{"formula": "SrNiZn", "sg": "C2/m, no. 12", "xc": "r2SCAN", "ħω_p (intraband, unscreened) [eV]": 3.99, "minimum principal-axis bare plasma energy ħω_p,min [eV]": 2.85, "first (lowest) plasmon energy [eV]": 6.07, "plasmonic figure of merit −ε′/ε″ at 633 nm": 0.19, "solar absorptance of an opaque sample [%]": 41, "daylight transmission at 10 nm thickness [%]": 29}
{"formula": "Sr2PdP2", "sg": "C2/m, no. 12", "xc": "r2SCAN", "ħω_p (intraband, unscreened) [eV]": 2.46, "minimum principal-axis bare plasma energy ħω_p,min [eV]": 0.75, "first (lowest) plasmon energy [eV]": 13.98, "solar absorptance of an opaque sample [%]": 62, "daylight transmission at 10 nm thickness [%]": 45, "hyperbolic bandwidth [eV]": 0.35}
{"formula": "La2Mg4NiRh", "sg": "Amm2, no. 38", "xc": "r2SCAN", "ħω_p (intraband, unscreened) [eV]": 3.31, "minimum principal-axis bare plasma energy ħω_p,min [eV]": 2.46, "first (lowest) plasmon energy [eV]": 11.47, "plasmonic figure of merit −ε′/ε″ at 633 nm": 0.10, "solar absorptance of an opaque sample [%]": 40, "daylight transmission at 10 nm thickness [%]": 23}
{"formula": "CaNi2As2", "sg": "I4/mmm, no. 139", "xc": "r2SCAN", "ħω_p (intraband, unscreened) [eV]": 4.79, "minimum principal-axis bare plasma energy ħω_p,min [eV]": 4.31, "first (lowest) plasmon energy [eV]": 2.80, "extent of the optically clear region above the plasmon energy [eV]": 0.00, "solar absorptance of an opaque sample [%]": 46, "daylight transmission at 10 nm thickness [%]": 34, "expt.": "plasma energy 4.34 eV (single crystal, in the basal plane, 300 K, ab-plane reflectance)"}
{"formula": "Ca3Au4Zn2Sn2", "sg": "P-3m1, no. 164", "xc": "r2SCAN", "ħω_p (intraband, unscreened) [eV]": 5.39, "minimum principal-axis bare plasma energy ħω_p,min [eV]": 4.32, "first (lowest) plasmon energy [eV]": 11.40, "plasmonic figure of merit −ε′/ε″ at 633 nm": 0.70, "solar absorptance of an opaque sample [%]": 34, "daylight transmission at 10 nm thickness [%]": 33}
{"formula": "Ce2MnN3", "sg": "Immm, no. 71", "xc": "r2SCAN", "ħω_p (intraband, unscreened) [eV]": 0.93, "first (lowest) plasmon energy [eV]": 13.13, "solar absorptance of an opaque sample [%]": 62, "daylight transmission at 10 nm thickness [%]": 35, "average interband ε₂ between 800 and 2500 nm": 11}
{"formula": "Ca2Pd3Ga2", "sg": "C2/m, no. 12", "xc": "r2SCAN", "ħω_p (intraband, unscreened) [eV]": 4.35, "minimum principal-axis bare plasma energy ħω_p,min [eV]": 3.22, "first (lowest) plasmon energy [eV]": 11.27, "plasmonic figure of merit −ε′/ε″ at 633 nm": 0.52, "solar absorptance of an opaque sample [%]": 39, "daylight transmission at 10 nm thickness [%]": 40}
{"formula": "LaRuGe2", "sg": "Pnma", "xc": "r2SCAN", "ħω_p (intraband, unscreened) [eV]": 2.31, "minimum principal-axis bare plasma energy ħω_p,min [eV]": 1.52, "first (lowest) plasmon energy [eV]": 15.15, "solar absorptance of an opaque sample [%]": 47, "daylight transmission at 10 nm thickness [%]": 28, "hyperbolic bandwidth [eV]": 0.00}